Simulation summary

A sheet of alpha-GeS (4 layers) was studied in LDA, where its cleavage energy equals 0.58 J/m2.
ordered Na0.5Li0.5NO3 (space group P21/c) was studied in r²SCAN, where its electronic permittivity equals 2.37, its lowest optical vibration equals 86 cm⁻¹, its highest vibration at Γ, with the longitudinal shift equals 1499 cm⁻¹ and its polar coupling factor 1/ε∞ − 1/ε0 equals 0.271.
CaF6FeLi (space group P42nm) (element: Li) was studied in r²SCAN, where its energy above rivals once emptied of Li equals 41 meV per atom.
Within r²SCAN, KLa2IrO6 (space group P21/c) is found to have a density of 6.70 g/cm³, an energy above competing phases of 56 meV/atom and a cohesive energy of 5.71 eV/atom.
cubic CNb (+2.4% uniaxial strain along [110]) was studied in MEAM (force field), where its lowest optical phonon at the zone centre (negative if imaginary) equals 498.4 cm⁻¹.
Sc2Al (space group P63/mmc) was studied in PBEsol, where its theoretical band gap equals 0.00 eV.
Within PBEsol, Cu3La2AlO6 (space group C2/m) is found to have a hole mass (harmonic mean over directions) of 2.281 m_e and a highest zone-centre vibration of the computed cell of 689.4 cm⁻¹.
Within r²SCAN, BeZrTe (space group I4/mmm) is found to have a density of 5.00 g/cm³, an energy above competing phases of 597 meV/atom, a cohesive energy of 4.08 eV/atom and a states at Fermi level of 0.30 per eV per atom.
Within r²SCAN, BPd (space group P213) is found to have a density of 8.47 g/cm³, an energy above competing phases of 452 meV/atom, a cohesive energy of 4.90 eV/atom and a states at Fermi level of 0.15 per eV per atom.
Within r²SCAN, Ag3Hf2Lu2Ta (space group P4/nmm) is found to have a net magnetic moment of 0.00 μB/atom.
SmOI (space group R-3m) was studied in r²SCAN+rVV10, where its formation energy equals -2.93 eV/atom.
CCl2La2 (space group P-3m1) was studied in PBE, where its theoretical least direct gap equals 0.98 eV.
MgS (space group F-43m) was studied in r²SCAN+rVV10 (remark: without LO-TO splitting), where its highest zone-center phonon frequency equals 340 cm-1. In the lab, MgS (Fm-3m) shows a highest zone-centre phonon of 240 cm⁻¹ (infrared spectroscopy).
AsLiSe2 (space group Cc) was studied in PBE, where its theoretical least direct gap equals 0.81 eV. In the lab, it shows a band gap of 1.06 eV (powder).
Within PBEsol, Re51Sn (space group P-6) is found to have a density of 20.97 g/cm³ and a states at Fermi level of 0.78 per eV per atom.
Within r²SCAN, Cl6Na3Y (space group R-3) is found to have an electronic permittivity of 2.54.